compound; symmetry; case; measured; theory; result
ordered In0.5Ga0.5S; No. 160; 2D sheet, 2 layers; -; DFT (LDA); cleavage energy 0.24 J m⁻²
Ba3K2Se3S3; No. 25; -; -; r2SCAN+rVV10; magnetic moment per atom 0.00 Bohr magnetons per atom
Cs2S2O6; No. 186; -; Cs2S2O6 (hexagonal): density 3.503 g/cm³ (293 K, X-ray density); DFT (PBE); "theoretical density 3.13 g/cm3; energy relative to competing phases 8 meV/atom; cohesive energy of the solid 4.28 eV per atom"
ordered Zr0.5Ti0.5Te2; No. 10; 2D sheet, 3 layers; -; PBE+D3(BJ); cleavage energy 0.64 J m⁻²
HfTlCsO3; No. 38; -; -; hybrid DFT (HSE06); magnetic moment per atom 0.00 Bohr magnetons per atom
MoTiN2; No. 44; -; -; r2SCAN+rVV10; lowest ω_opt(Γ) (< 0 if imaginary) 248.2 cm⁻¹
ferroelectric NaNO2; -; -0.5% biaxial strain in the (010) plane; unstrained NaNO2 (Imm2): optical gap 3.22 eV (77 K, optical absorption onset); DFT (r2SCAN); theoretical smallest direct gap 2.946 eV
TlLiCs2F6; No. 12; -; -; DFT (r2SCAN); "theoretical density 5.46 g/cm3; energy relative to competing phases 13 meV/atom; cohesive energy of the solid 3.71 eV per atom"